DFT results

- AgBiP2Se6 (space group P312): HSE calculated band gap Eg 2.18 eV; vs expt.: AgBiP2Se6 (R-3): band gap = 1.44 eV (single crystal, optical transmission)